compound, symmetry, case, method, remark, result, expt.
orthorhombic Si7C, Pmm2, -2.4% uniaxial strain along [100], DFT-PBEsol, -, "energy relative to the unstrained cell 4.765 meV/atom; uniaxial stress, positive in tension -3.742 GPa", -
tetragonal TaAlC2, P4/mmm, on the lattice of HfAlC2, SevenNet-0 (machine-learned potential), -, lowest optical phonon at the zone centre (negative if imaginary) 132.3 cm⁻¹, -
tetragonal LiAgCl2, P-4m2, "tellurium atom occupying a chlorine lattice site (Te_Cl), 1 in 16", r2SCAN0, -, computed gap between filled and empty levels 2.471 eV; net spin moment of the cell 1 μB; largest spin moment on one atom 0.447 μB, -
monoclinic zirconium trisulfide (ZrS3), P21/m, "fluorine atom occupying a sulfur lattice site (F_S), site 2e at 0.74 0.25 0.45, in the growth that favours it most", r2SCAN+rVV10 with HSE06 band edges, further charges may be stable, formation energy with Fermi level at valence band top (charge +1) 0.10 eV; formation energy with Fermi level at valence band top (charge 0) 1.97 eV, -
orthorhombic Mo2AsP, Pmm2, 3 + 3 superlattice, OFR2, -, density of states within about 0.4 eV of the Fermi level 0.452 states/eV per atom, -
orthorhombic YGaS3, Ama2, "gallium vacancy defect (Vac_Ga), in the growth that favours it most", r2SCAN+rVV10 with HSE06 band edges, further charges may be stable, formation energy with Fermi level in mid gap 2.03 eV, -
KPt2S3, R-3m, S vacancy, r2SCAN with HSE06 band edges, -, emission width at 300 K (electron capture at charge +1) 0.28 eV, -
triclinic C6H12AgN2O8, P-1, at 4 GPa, r2SCAN+D3(BJ), -, volume 7.8 Å³/atom, -
monoclinic Ca3CoRhO6, C2/c, -, hybrid DFT (HSE06), -, sizes of the largest moments within atomic spheres (Co) 2.69 μB; sizes of the largest moments within atomic spheres (Rh) 0.53 μB; sizes of the largest moments within atomic spheres (O) 0.10 μB, "Ca3CoRhO6 (R-3c): ordered moment 3.7 μB (for Co, along c, ordered trigonal prismatic Co site, neutron diffraction)"
CsCl-type ZrRu, -, -, r2SCAN+rVV10, -, cohesive energy 7.05 eV per atom, -
tetragonal Sc2Te, I4/mmm, -, BEEF-vdW, -, lowest optical phonon at the zone centre (negative if imaginary) 82.19 cm⁻¹, -
rhombohedral Sc2Ag3Sb3, R3c, -, DFT (r2SCAN), -, density 6.76 g/cm³; energy above competing phases 92 meV/atom; cohesive energy 3.51 eV/atom; states at Fermi level 0.07 per eV per atom, -
tetragonal TaPd6Sb, P4/mmm, -, DFT (r2SCAN), -, shear modulus 57.0 GPa; Young's modulus 155 GPa; Poisson ratio 0.36; density 12.4 g/cm³; hydrostatic bulk modulus 179 GPa; universal anisotropy index 0.39, -
hexagonal LaIr3B2, P6/mmm, -, DFT (r2SCAN), -, permittivity at 633 nm (ε1) 6.7; permittivity at 633 nm (ε2) 24, -
orthorhombic CaMg2WN4, Pmn21, free carriers (electrons), r2SCAN+SOC, -, Seebeck coefficient at 300 K (doping 1e+18 per cm³) -574 μV/K; Seebeck coefficient at 300 K (doping 1e+19 per cm³) -377 μV/K; Seebeck coefficient at 300 K (doping 1e+20 per cm³) -197 μV/K; Seebeck coefficient at 300 K (doping 1e+21 per cm³) -103 μV/K, -
cubic Al8SiSb6Te, F-43m, -, DFT (r2SCAN), -, energy of formation -0.24 eV/atom, -
tetragonal NdNi2Sb2, P4/nmm, -, DFT (r2SCAN), -, interband ε2 (3 eV) 11; interband ε2 (5 eV) 8.5, -
CaYIr4, F-43m, -, WC, -, density of states within about 0.4 eV of the Fermi level 0.799 states/eV per atom, -
C15 ZrW2, -, -, DFT (r2SCAN), -, nearest neighbours (W–W) 2.70 Å; nearest neighbours (Zr–W) 3.16 Å, -
monoclinic TlMnPaSe4, P21/m, -, r2SCAN+rVV10, -, net moment 0.00 μB/atom, -
Ge3As2P, C2/m, -, r2SCAN+rVV10, without LO-TO splitting, top optical phonon 370 cm-1, -
Ca3Al2Ge3O12, I41/acd, -, DFT (r2SCAN), -, energy of formation -2.73 eV/atom, -
rhombohedral NaLi2AlF6, R3, -, DFT (r2SCAN), -, distance to the next valence band 0.00 eV, -
trigonal Bi4MgTe7, P-3m1, -, hybrid DFT (HSE06), -, computed band gap 0.98 eV, -
orthorhombic Ti4CoC2, Cmcm, -, DFT (r2SCAN), -, elastic constant (C11) 368 GPa; elastic constant (C12) 124 GPa; elastic constant (C13) 98.9 GPa; elastic constant (C22) 336 GPa; elastic constant (C23) 122 GPa; elastic constant (C33) 338 GPa, -
tetragonal dizirconium silicide (Zr2Si), I4/mmm, "(100) surface, 7.7 Å film", DFT (r2SCAN), -, density of states within about 0.2 eV of the Fermi level 1.106 states/eV per atom, -
monoclinic K2CdO2, C2/c, -, DFT (r2SCAN), -, volume 19.4 Å³/atom, K2CdO2 (Pbcn): volume 19.20 Å³/atom (diffraction)
monoclinic CaMnF5, C2/c, -, r2SCAN+U, -, mean field temperature 84 K; Curie Weiss temperature -82 K; magnon bandwidth 11 meV; fastest magnon speed 6.4 km/s; slowest magnon speed 0.35 km/s, -
cubic krypton (Kr), Pm-3n, at 3 GPa, rVV10, -, lowest optical phonon at the zone centre (negative if imaginary) 33.17 cm⁻¹, -
LiAgBi2S4, P2/m, -, r2SCAN shifted to the HSE06 gap+SOC, -, computed onset above band gap 0.71 eV; onset of direct absorption at 10 per μm 1.79 eV; direct absorption at 589 nm 28 per μm; efficiency of an ideal solar cell 0.5 μm thick by direct absorption 12.6 %, -
AgAu5Ga, P4/mmm, -, DFT (r2SCAN), -, states at Fermi level with spin-orbit coupling 0.32 per eV per atom, -
cubic perovskite cesium magnesium fluoride, -, -, DFT (r2SCAN), -, volume 14.8 Å³/atom, -